Simulation summary

DFT-r2SCAN run on LiCa2Pd3 [R-3m] finished: density of states at the Fermi energy = 0.38 per eV per atom
r²SCAN+U run on A-site-ordered BaPrMn2O6 finished: elastic tensor component C11 = 295 GPa, elastic tensor component C12 = 119 GPa, elastic tensor component C13 = 115 GPa, elastic tensor component C33 = 301 GPa, elastic tensor component C44 = 118 GPa, elastic tensor component C66 = 120 GPa
r²SCAN0 run on Sb3P5O14 [P-1] finished: calculated energy band gap = 4.74 eV
r²SCAN+SOC run on TmPdAs [Pnma] (remark: The undoped crystal's own electrons and holes change the coefficient by 10 μV/K or more up to 10¹⁹ per cm³ at 300 K, up to 10²⁰ at 600 K and up to 10²⁰ at 900 K, and the second set's often at heavier doping and lower temperature too. Those values, of which some even have their sign reversed, hang on the gap, and on giving electrons and holes the same relaxation time. r2SCAN usually makes a gap too narrow. In the DFT code and without spin-orbit coupling, HSE06 gives these bands no gap) finished: intrinsic Scc(300 K) = -28 uV/K, intrinsic Scc(600 K) = -48 uV/K, intrinsic Scc(900 K) = -58 uV/K
DFT-r2SCAN run on Pt8Ge [I4/mmm] finished: density of states at the Fermi energy = 1.11 per eV per atom
DFT-HSE06 run on AgBiO2 [C2/m] finished: calculated energy band gap = 2.50 eV
r²SCAN+rVV10 run on C6H4Cl2O2S [P21/c] finished: energy separation between the two highest valence bands = 0.00 eV
r²SCAN+rVV10 run on ScHf3Te8 [R-3m] finished: Sc 3d PDOS at EF (states/eV/Sc atom) = 0.089, Hf 5d PDOS at EF (states/eV/Hf atom) = 0.11, Te 5s PDOS at EF (states/eV/Te atom) = 0.003, Te 5p PDOS at EF (states/eV/Te atom) = 0.27
DFT-HSE06 run on LaRu2SiAs [I4mm], ε_biax = -1% in the (001) plane finished: DOS near EF (about ±0.2 eV) = 0.343 states/eV per atom
DFT-HSE06 run on SrMgHfPt2 [I-4m2] finished: calculated energy band gap = 0.00 eV
DFT-HSE06 run on BaSrBi4O12 [C2/m], ε_biax = -0.8% in the (001) plane finished: calculated energy band gap = 2.71 eV
vdW-DF2 run on LiCaAlF6 [P-31c] finished: volume = 12.2 Å3/atom [experiment: volume 11.63 Å³/atom (diffraction)]
DFT-r2SCAN run on Ba3Cu9Zn2 [Immm] finished: ωp = 3.52 eV, root mean square (RMS) electron velocity on the Fermi surface = 5.06 ×10⁵ m/s, resistivity–mean free path product (ρλ) = 21.6 ×10⁻¹⁶ Ω m², min. plasma freq. = 2.30 eV, Drude plasma energy (maximum over directions) = 4.44 eV, ρλ product along the best axis = 14.4 ×10⁻¹⁶ Ω m²
PET-MAD-S 1.6 (machine-learned potential) run on VNbRh6 [P4/mmm] finished: volume = 14.0 Å3/atom
DFT-HSE06 run on orthorhombic perovskite SrOsO3 finished: calculated band gap in one spin channel = 2.28 eV
DFT-HSE06 run on Hg2Zn3Se2Te3 [R3m] finished: calculated energy band gap = 0.29 eV
r²SCAN+U run on SrMnO3 [Pm-3m] finished: K0 = 189 GPa [experiment: SrMnO3 (4-layer polytype, P63/mmc): bulk modulus 115.6 GPa (powder, synchrotron XRD in diamond anvil cell)]
DFT-r2SCAN run on Y3Pd2Zn [P4/mmm] finished: CIE L* = 77, CIELAB a* (+ red, − green) = 3, CIE b* = 21, CIELAB chroma C* = 21
DFT-HSE06 run on K2Zr(BO3)2 [R-3m], Nb_Zr finished: (1+/0) charge transition level above the VBM = 3.01 eV, (1+/0) charge transition level below the CBM = 2.29 eV, (0/1−) charge transition level above the VBM = 4.55 eV, (0/1−) charge transition level below the CBM = 0.75 eV
DFT-r2SCAN run on Au2CuPS4 [I-4] finished: ρ = 6.543 g/cc, average nearest-neighbor distance = 2.218 angstrom, cell parameter a = 5.538 angstrom, unit cell dimension c = 10.21 angstrom, average distance from the Au site to its 4 nearest neighbors = 2.513 angstrom
DFT-r2SCAN run on Fe5Ga [C2/m] finished: G-modulus = 82.9 GPa, Young's modulus (Y) = 213 GPa, Poisson's ratio (μ) = 0.28, ρ = 8.07 g/cc, bulk modulus of elasticity = 163 GPa, universal anisotropy factor AU = 1.8
r²SCAN with HSE06 band edges run on Sr3O(CO4) [I4/mcm], interstitial Li (remark: further charges may be stable) finished: number of unpaired electrons in the +1 charge state = 0.00, number of unpaired electrons in the 0 charge state = 1
DFT-r2SCAN run on Mg4NiGa [I4/mcm] finished: Vzz at the Mg nucleus = 1.85 ×10²¹ V/m², EFG asymmetry parameter η at the Mg site = 0.52, size of the Mg NMR quadrupolar coupling CQ = 8.89 MHz, maximum magnesium nuclear quadrupole resonance (NQR) frequency = 2.55 MHz, Vzz at the Ga nucleus = -2.42 ×10²¹ V/m², EFG asymmetry parameter η at the Ga site = 0.00
DFT-r2SCAN run on Sc3Ir7B2 [Cmmm] finished: CIE L* = 77, CIELAB a* (+ red, − green) = -1, CIE b* = -2, CIELAB chroma C* = 2